Simulation summary

compound; space group; case; functional; remark; result; experiment
SrAgGaGe2; I-4m2; -; DFT-r2SCAN; -; "imaginary part of the interband dielectric function at 3 eV 16; imaginary part of the interband dielectric function at 5 eV 6.3"; -
FeRh9Zn2; P4/mmm; -; DFT-r2SCAN; -; net magnetic moment μ 0.40 μ_B/atom; -
YNi3; I-42d; -; DFT-r2SCAN; -; "crystallographic density Dx 7.81 g/cm^3; E_compound − E_competing phases 69 meV per atom; cohesion energy 4.80 eV atom⁻¹; electronic density of states at the Fermi level N(EF) 0.82 per eV per atom"; -
a-Ge36As8Sb16Te40; -; -; DFT-HSE06; a learned potential made the glass; computed electronic gap not counting tail states 1.241 eV; -
Ge4Se9; Pca2_1; -; r²SCAN+rVV10; without LO-TO splitting; highest Γ-point phonon frequency 327 cm-1; -
CaPt2; P63/mmc; -; DFT-r2SCAN; -; "color coordinate L* 78; colour parameter a* 3; b* 4; chroma in the CIE L*a*b* colour space 5"; -
NaHg2MnCl8; P-1; -; r²SCAN+U+rVV10; -; "[110]-direction electron mass 1.4 m₀; me* (9° from c*) 8.8 m₀; electron effective mass along a direction 9° from [1−10] 19 m₀"; -
BaCaCdAs2; Cmc2_1; -; r²SCAN+rVV10; -; "shortest Cd–As distance 2.69 Å; shortest Ca–As distance 2.95 Å; shortest Ba–As distance 3.27 Å"; -
4H-silicon carbide; -; -; DFT-r2SCAN; -; "lowest q = 0 optical phonon frequency ν_opt (minus sign if imaginary) 199.8 cm-1; mean high-frequency relative permittivity 6.620; long-wavelength index of refraction (isotropic average) 2.573; ne − no 0.050"; "electronic permittivity 6.56 (4H, in the basal plane), refractive index 2.64 (4H, at 600 nm); SiC (4-layer polytype, P63mc): size of the birefringence 0.0543 (doped, at 584 nm, interference fringes in a prism)"
PtSbSe; P2_13; -; PBEsol+SOC; -; "superconducting gap parameter Δ 0.11 meV; London penetration length 73 nm; coherence length in the superconducting state 550 nm; electronic specific heat coefficient γ including electron-phonon enhancement 4.8 mJ/(K² mol of formula units); density of states at the Fermi level for both spins 0.45 per eV per atom; ħΩ_p 3.3 eV"; -
Nb6WCN6; Cm; P substituting for N (site 3 of 6), 1 in 12; DFT-HSE06; -; substitution energy 2.66 eV; -
cobalt monoboride (CoB); Pnma; -; AM05; -; net magnetic moment μ 0.00 μ_B/atom; -